According to PBEsol, BaSrPdGa (R3m, No. 160) (at 6 GPa) (remark: without LO-TO splitting) has an ω_max(Γ) of 169 cm⁻¹.
At the r2SCAN+rVV10 level, Pb4SeBr6 (Imm2, No. 44) (remark: has imaginary modes; without LO-TO splitting) shows an ω_max(Γ) of 190 cm⁻¹.
At the MACE-MPA-0 (machine-learned potential) level, Nb3Ir2PdZnIn2 (Amm2, No. 38) (remark: without LO-TO splitting) shows an ω_max(Γ) of 212 cm⁻¹.
At the r2SCAN+U level, MnInCr2O6 (P1, No. 1) (remark: without LO-TO splitting) shows an ω_max(Γ) of 666 cm⁻¹.
At the PBEsol level, Zr2NbVN4 (P3m1, No. 156) (remark: without LO-TO splitting) shows an ω_max(Γ) of 661 cm⁻¹.
At the HSE06 level, AgNi2Ga (P4/mmm, No. 123) (remark: without LO-TO splitting) shows an ω_max(Γ) of 250 cm⁻¹.
At the PBEsol level, SrMg2N2 (P-3m1) (remark: without LO-TO splitting) shows an ω_max(Γ) of 486 cm⁻¹.
According to MACE-MPA-0 (machine-learned potential), Ti3GaC (Cmcm) (-2.4% uniaxial strain along [001], other dimensions held) (remark: without LO-TO splitting) has an ω_max(Γ) of 525 cm⁻¹.
At the r²SCAN level, γ-Cu3Sn (remark: has imaginary modes; without LO-TO splitting) shows an ω_max(Γ) of 186 cm⁻¹.
At the SCAN level, ZnTe (F-43m, No. 216) (remark: without LO-TO splitting) shows an ω_max(Γ) of 178 cm⁻¹. When it is measured, the highest zone-centre phonon is 177 cm⁻¹ (zinc blende, single crystal, 300 K, off-resonance Raman).
At the r²SCAN level, CaMoO4 (I4_1/amd, No. 141) (remark: without LO-TO splitting) shows an ω_max(Γ) of 946 cm⁻¹. In the lab, CaMoO4 (scheelite, I41/a) shows a highest zone-centre phonon of 880 cm⁻¹ (powder, Raman).
According to r²SCAN, SrGdF5 (C2/c) (remark: has imaginary modes; without LO-TO splitting) has an ω_max(Γ) of 454 cm⁻¹.
At the PET-OMat-S (machine-learned potential) level, Cr2NiSn3 (Cmmm, No. 65) (remark: without LO-TO splitting) shows an ω_max(Γ) of 255 cm⁻¹.
According to PBEsol, BaHfV2O8 (P-3m1, No. 164) (remark: without LO-TO splitting) has an ω_max(Γ) of 974 cm⁻¹.
At the PBEsol level, Mg3Zn3S2Se4 (Cm) (-1% uniaxial strain along [010]) (remark: without LO-TO splitting) shows an ω_max(Γ) of 348 cm⁻¹.
According to rev-vdW-DF2, Sn2TiS6 (P-31m, No. 162) (remark: without LO-TO splitting) has an ω_max(Γ) of 324 cm⁻¹.